DFT results

formula  space group  system  theory  remark  result  experimental value
cubic intermetallic Ti$_3$Ta$_5$V$_{16}$  P-43m  -  r2SCAN  -  average volume per atom 14.8 Å^3/atom  -
D03 Cu$_3$Al  -  -  r2SCAN, from the optical spectrum  -  Drude plasma frequency 9.29 eV  -
monoclinic BaZr(AsO$_4$)$_2$  C2/m  -  r2SCAN  -  shear elastic modulus 32 GPa; elastic modulus (E) 80 GPa  -
trigonal Ti$_3$SnC$_2$ (titanium tin carbide)  P-3m1  -  PBEsol  -  ρ(300 K) for 8 nm × 8 nm wire 26.0 uOhm cm  -
bcc molybdenum  -  (1 1 0) face, thickness t = 4.5 Å  r2SCAN+rVV10  doubtful: it includes the strain energy of another functional's geometry  specific surface energy 3.20 J m⁻²  Mo (Im-3m): mean surface energy 2.6 J/m²
CsPdH4  Cmcm  -  r2SCAN+rVV10  -  density 4.16 g/cm³; decomposition energy (negative if stable) 93 meV/atom; cohesive energy 2.57 eV atom⁻¹; N(E$_F$) 0.05 per eV per atom  -
tetragonal intermetallic MnNiAg$_2$  P4/mmm  -  MACE-MPA-0 (machine-learned potential)  -  average volume per atom 15.5 Å^3/atom  -
cubic zinc telluride  F-43m  uniaxial strain ε = +3% along [111]  HSE06@PBE  -  computed direct gap E$_g$,dir 1.997 eV  unstrained ZnTe (cubic, F-43m): band gap 2.26 eV (300 K)
K3Ba3AsP2  Imm2  -  r2SCAN+rVV10  -  heat of formation -0.91 eV atom⁻¹  -
TiTaSi2  P4/mmm  on the lattice of TiTaAl2  r2SCAN  -  bulk resistivity × MFP, c direction 9.783 10⁻¹⁶ Ω m²  -
zinc blende ZnSe  F-43m  -  MS2  -  electron effective mass m* 0.12 m₀  electron mass 0.13 m_e
Ti3TaC3Cl2  P3m1  -  r2SCAN+rVV10  -  density 6.03 g/cm³; decomposition energy (negative if stable) 35 meV/atom; cohesive energy 6.73 eV atom⁻¹; N(E$_F$) 0.71 per eV per atom  -
rhombohedral CdSb$_2$Se$_4$  R-3m  -  r2SCAN+rVV10  -  lowest optical phonon frequency at Γ 37 cm-1; highest Γ-point phonon frequency including LO–TO splitting 205 cm-1; mean wavenumber of the polar vibrational modes 73 cm-1  -
Cd2CrVO6  P21/c  -  r2SCAN+U  -  density 6.68 g/cm³; decomposition energy (negative if stable) 94 meV/atom  -
rhombohedral KAcTi$_2$O$_6$ (potassium actinium titanium oxide)  R3m  -  r2SCAN+rVV10  -  computed E$_g$ 2.35 eV  -
monoclinic SrZnV$_2$O$_7$ (strontium zinc vanadium oxide)  P2$_1$/c  -  r2SCAN  -  density 4.14 g/cm³; decomposition energy (negative if stable) -4 meV/atom; cohesive energy 5.60 eV atom⁻¹  -
monoclinic LiBi$_2$SbO$_6$  P2$_1$/c  -  HSE06  -  computed direct band gap 4.32 eV; density 8.32 g/cm³; decomposition energy (negative if stable) 46 meV/atom  -
PtC6BiTe  P3m1  -  the learned potential PET-MAD, at its own relaxed structure and not DFT's  -  mean atomic volume of the MLFF-optimized structure 16.24 Å^3/atom; formation energy ΔE$_f$ with structures relaxed and evaluated by a machine-learned interatomic potential -0.082 eV atom⁻¹; formation energy with respect to competing phases, with relaxations and energies from the same ML interatomic potential 50 meV/atom  -
orthorhombic hafnium germanate  Cmmm  -  LDA  doubtful: it includes the strain energy of another functional's geometry  heat of formation -2.86 eV atom⁻¹  -
Ta2MoSn  Fm-3m  -  r2SCAN+rVV10  -  density 13.46 g/cm³; cohesive energy 6.37 eV atom⁻¹; N(E$_F$) 0.77 per eV per atom  -
cubic NaAg$_3$Cl$_4$ (sodium silver chloride)  Pm-3m  -  PBEsol  -  density 4.961 g/cm³; average distance from each atom to its closest neighbor 2.734 Å; lattice parameter a 5.468 Å; mean bond length at the Ag site for 6-fold coordination 2.734 Å; mean bond length at the Na site for 6-fold coordination 2.734 Å  -
orthorhombic intermetallic TiMo$_3$  Cmmm  -  PBEsol  -  min. optical phonon freq. at Γ (imag. as negative) 110.9 cm-1; λ$_{ep}$ 0.577; electron mean free path at 300 K 6.888 nm  -
monoclinic Sc$_2$AlGa$_3$N$_6$ (scandium aluminum gallium nitride)  Cm  -  PBE0+D3(BJ)  -  computed direct gap E$_g$,dir 3.818 eV  -
cubic intermetallic VRe  Pm-3m  -  r2SCAN  -  average volume per atom 13.8 Å^3/atom  -